YBCO (Ba2YCu3O7): theory against experiment

Plasma energy. Calculations give 3.21 eV with PBEsol, from the Fermi surface, 2.26 eV with r²SCAN, from the Fermi surface and 2.26 eV with r2SCAN meta-GGA. Experiment gives 3 eV (ceramic, from integral of optical conductivity, infrared reflectivity) and 3.1 eV (300 K, optical reflectance and EELS).

Formation energy. Calculations give -2.097 eV/atom with LAK, -2.149 eV/atom with DFT-LDA, -2.071 eV/atom with r²SCAN0, -1.813 eV/atom with GGA-PBE, -2.089 eV/atom with r²SCAN+D4, -1.985 eV/atom with B3LYP, -2.089 eV/atom with r²SCAN+U, -1.852 eV/atom with SevenNet-0 (machine-learned potential), -2.057 eV/atom with r2SCAN meta-GGA, -1.767 eV/atom with revPBE+D3, -2.022 eV/atom with optB86b-vdW, -1.906 eV/atom with GGA-PBEsol, -1.857 eV/atom with revTPSS and -1.871 eV/atom with PBE+D3. In the lab it is -2660 kJ/mol, or -2.12 eV/atom (formation enthalpy, solution calorimetry).

Thermal expansion at 300 K. Calculations give 14.4 10⁻⁶/K with r²SCAN, quasi-harmonic to first order and 16.1 10⁻⁶/K with r2SCAN meta-GGA. Experiment gives 11.5 10⁻⁶/K (polycrystal, 293 K, no preferred orientation; optimal oxygen content, O7-δ).

Heat capacity at 300 K. Calculations give 286 J/(K mol Ba2YCu3O7) with r²SCAN, quasi-harmonic to first order, at constant pressure, with the electrons' part, if any. In the lab it is 290 J/(mol K) (heat capacity, 298 K, approximate value, nominal oxygen content) and 287 J/(mol K) (heat capacity, ceramic, 297 K, 86% dense).

Debye temperature. Calculations give 428 K with vdW-DF3-opt2, 437 K with r²SCAN+U, 383 K with revPBE, 453 K with DFT-LDA, 434 K with vdW-DF-cx, 442 K with r2SCAN meta-GGA, 420 K with revPBE+D3, 452 K with r²SCANh, 404 K with GGA-PBE, 433 K with GGA-PBEsol, 452 K with r²SCAN+rVV10, 459 K with HSEsol, 425 K with LAK and 422 K with PBE+D3. In the lab it is 440 K (specific heat).

Curie-Weiss temperature. Calculations give -147 K with r2SCAN meta-GGA. In the lab it is -38.7 K (Curie-Weiss fit with temperature-independent term, above Tc, magnetic susceptibility fit).

Grüneisen parameter at 300 K. Calculations give 1.84 with r²SCAN, quasi-harmonic to first order. Experiment gives 1.6 (293 K, optimal oxygen content, O7-δ) and 3 (300 K, oxygen content 7-y).

Shear modulus. Calculations give 69.7 GPa with HSEsol, 58.7 GPa with revPBE+D3, 62.6 GPa with GGA-PBEsol, 69.2 GPa with DFT-LDA, 53.9 GPa with GGA-PBE, 65 GPa with r2SCAN meta-GGA, 47 GPa with RPBE, 59.7 GPa with rev-vdW-DF2, 64 GPa with r²SCAN+U, 52 GPa with BEEF-vdW, 48.8 GPa with revPBE, 59.2 GPa with PBE+D3, 60.7 GPa with vdW-DF3-opt2 and 63.2 GPa with revTPSS. In the lab it is 38.5 GPa (291 K, bulk YBCO with microcracks).

Longitudinal speed of sound. Calculations give 5.86 km/s with r²SCAN+D3, 5.58 km/s with PBE+D3, 5.39 km/s with GGA-PBE, 5.12 km/s with revPBE, 5.29 km/s with BEEF-vdW, 5.66 km/s with vdW-DF3-opt2, 5.66 km/s with optB86b-vdW, 5.63 km/s with LAK, 5.72 km/s with GGA-PBEsol, 5.72 km/s with revTPSS, 5.76 km/s with r2SCAN meta-GGA, 5.94 km/s with DFT-LDA, 5.08 km/s with BLYP and 5.57 km/s with rVV10. Measurements give 4.2 km/s (ceramic, 300 K).

Young's modulus. Calculations give 123 GPa with vdW-DF2, 157 GPa with optB86b-vdW, 125 GPa with revPBE, 167 GPa with r2SCAN meta-GGA, 176 GPa with r²SCAN+rVV10, 121 GPa with BLYP, 178 GPa with HSEsol, 171 GPa with r²SCANh, 180 GPa with DFT-LDA, 139 GPa with GGA-PBE, 163 GPa with r²SCAN+U, 163 GPa with revTPSS, 157 GPa with vdW-DF3-opt2 and 162 GPa with GGA-PBEsol. Measurements give 182 GPa (orthorhombic, 300 K, self-flux grown, AFM force spectroscopy) and 189 GPa (orthorhombic, 300 K, TSMG-textured, AFM force spectroscopy).